Computed values

[DFT (PBE)] CoFe3Sc2 (R-3m, No. 166): density = 6.18 g/cm³, energy above competing phases = -3 meV/atom, cohesive energy = 4.97 eV/atom, states at Fermi level = 0.68 per eV per atom
[DFT (PBEsol)] AlBaGeH (P3m1, No. 156), at 4 GPa: change in volume = -6.979 %
[DD-r2SCANH with spin-orbit coupling] Ba2P2S6 (R-3m, No. 166): excess of the least direct gap over the band gap by DD-r2SCANH = 0.00 eV
[rev-vdW-DF2] ordered CaSn0.5Ge1.5Te3 (Pm, No. 6): volume = 30.7 Å³ per atom
[r2SCAN+rVV10] MgBaH2F2 (Cmc2_1, No. 36): static dielectric constant = 12.5
[MACE-MPA-0 (machine-learned potential)] ZrWN (P3m1): formation energy = -0.67 eV per atom
[DFT (PBE)] Cu2NbTi (P-6m2, No. 187): volume = 15.0 Å³ per atom
[PET-OMAD-S (machine-learned potential)] beta1-NiZn (P4/mmm) (remark: without LO-TO splitting): highest zone-center phonon = 264 cm⁻¹
[DFT (r2SCAN)] LiOsO3 (Pnnm): largest atomic moment = 1.01 μB, magnetisation = 0.00 T, lead of parallel spins over the best other order = -176 meV per magnetic atom
[PBEsol+DMFT at 600 K with a fixed double counting] Fe4Sc3Ge4 (Immm, No. 71), double counting: fixed, kelvin: 600: magnetic ions' share of the states at the poorer edge of the gap by DMFT, taken as 0 if there is no gap or a wide band sets it = 0.0 %
[DFT (PBEsol)] lautite (CuAsS), (0 1 0) slab, 3.8 Å film (remark: doubtful: so small a gap may close between the k-points): calculated band gap = 0.04 eV
[r2SCAN+rVV10] LaSe2 (P21/c): volume = 26.0 Å³ per atom
[r2SCAN+rVV10] Ba3NPo (Pm-3m, No. 221): density = 6.32 g/cm³, energy above competing phases = 85 meV/atom, cohesive energy = 3.83 eV/atom, states at Fermi level = 0.48 per eV per atom
[SevenNet-l3i5 (machine-learned potential)] tetragonal Pt2Si, at 6 GPa (remark: doubtful: this method may have relaxed the cell to another structure than the given one; without LO-TO splitting): highest zone-center phonon = 302 cm⁻¹
[DFT (r2SCAN)] CuS (F-43m, No. 216): width of the clear window above the lowest plasmon = 0.08 eV, width of the hyperbolic range of photon energy = 0.00 eV, chroma C* = 63, lightness L* = 90, redness a* = -5, yellowness b* = 63
[DD-r2SCANH with spin-orbit coupling] CrAg2O4 (Pnma, No. 62): calculated band gap = 2.47 eV; vs expt.: band gap 1.8 eV (295 K, optical absorption edge)